First-principles data

crystal & space group & method & remark & energy of formation [eV per atom] & measured \\
\hline
As2Te3 & Pnma & HSE06+D3 & - & 0.05 & As2Te3 (C2/m): formation enthalpy = -38 kJ/mol \\
CdAl$_4$P$_4$S & I$\bar{4}$ & r2SCAN & - & -0.71 & - \\
MgTi$_2$Mo & P4/mmm & r2SCAN & - & -0.02 & - \\
Sc$_2$HfS$_5$ & Cmcm & r2SCAN & - & -1.97 & - \\
HfZr$_2$Ni$_4$Bi$_2$Sb$_2$ & I$\bar{4}$2m & r2SCAN & - & -0.55 & - \\
Ti3Nb3Ir2 & Pmm2 & PET-OMat-S (machine-learned potential) & - & -0.52 & - \\
GaB$_2$NP$_2$ & P3m1 & PBEsol & - & -0.48 & - \\
BiScS$_2$ & R$\bar{3}$m & r2SCAN & - & -1.41 & - \\
ZrPtS4 & P-1 & LAK & doubtful: it includes the strain energy of another functional's geometry & -1.08 & - \\
Pt$_2$Al$_3$ & P$\bar{3}$m1 & optB88-vdW & - & -1.03 & formation enthalpy = -475 kJ/mol (quoted from the de Boer and Pretorius compilations) \\
Hf$_2$PtSe$_4$Te$_2$ & Cm & r2SCAN+D3(BJ) & - & -0.97 & - \\
HgMg$_3$SeTe$_3$ & Amm2 & MACE-MPA-0 (machine-learned potential) & - & -0.79 & - \\